First-principles data

Q: What does r2SCAN+rVV10 give for TlHgSbCl6 (space group P-31c)?
A: The mean Bader basin volume (Tl) is 32.6 Å³, the mean Bader basin volume (Hg) is 19.9 Å³, the mean Bader basin volume (Sb) is 18.8 Å³ and the mean Bader basin volume (Cl) is 33.0 Å³.

Q: What does HSE06+SOC give for Mg3Sb2 (space group P-3m1)?
A: The undoped Seebeck coefficient (a, 300 K) is -669 μV/K, the undoped Seebeck coefficient (a, 600 K) is -431 μV/K, the undoped Seebeck coefficient (a, 900 K) is -343 μV/K, the undoped Seebeck coefficient (c, 300 K) is 241 μV/K, the undoped Seebeck coefficient (c, 600 K) is 85 μV/K and the undoped Seebeck coefficient (c, 900 K) is 33 μV/K.

Q: What does r2SCAN+rVV10 give for CuFrHfSe3 (space group P2_1/m)?
A: The energy above hull is 0.0 meV/atom, the density is 7.02 g/cm³ and the formation energy with spin-orbit coupling is -1.282 eV/atom.

Task: estimate the r2SCAN result for FeNi2Y2 (space group Immm).
Answer: shear modulus 33.6 GPa, Young's modulus 89.7 GPa, Poisson ratio 0.33, density 6.39 g/cm³, hydrostatic bulk modulus 88.3 GPa and universal anisotropy index 1.1

Q: What does HSE12 give for a two-dimensional crystal of PtS5SeSn2 (remark: doubtful)?
A: The electron affinity is 4.26 eV.

Q: What does r2SCAN give for BaIr6Al12 (space group R-3m)?
A: The field gradient Vzz (Ba) is 4.94 ×10²¹ V/m², the field gradient's asymmetry (Ba) is 0.00, the quadrupole coupling size (Ba) is 28.2 MHz and the highest NQR line (Ba) is 14.1 MHz.

Q: What does HSE06 give for tetragonal bismuth cobaltite (space group P4mm)?
A: The theoretical least direct gap is 3.24 eV and the theoretical band gap with spin-orbit coupling is 2.61 eV.
Experimentally, it has a band gap of 1.7 eV (tetragonal perovskite, powder, soft X-ray emission and absorption).

Q: What does r2SCAN+U shifted to the HSE06 gap give for V2OF4 (space group C2/c)?
A: The refractive index at 589 nm (nearly perpendicular to the ab plane) is 1.65, the refractive index at 589 nm (at 4° from b) is 1.66 and the refractive index at 589 nm (at 6° from a) is 3.48.

Task: estimate the r2SCAN result for HfNiGe (space group F-43m).
Answer: energy above hull 0.0 meV/atom, cohesive energy 5.77 eV/atom, density 10.45 g/cm³ and formation energy with spin-orbit coupling -0.801 eV/atom

Task: estimate the r2SCAN result for Ba5Si3F (space group I4/mcm).
Answer: shear modulus 17.6 GPa, Young's modulus 44.3 GPa, Poisson ratio 0.26, density 4.41 g/cm³, hydrostatic bulk modulus 30.4 GPa and universal anisotropy index 0.20

Task: estimate the PBEsol result for Ca6S3SeTe2 (space group C2).
Answer: static permittivity 14.0

Task: estimate the r2SCAN result for F12Rb2ScZn3 (space group R-3m).
Answer: volume 15.6 Å³ per atom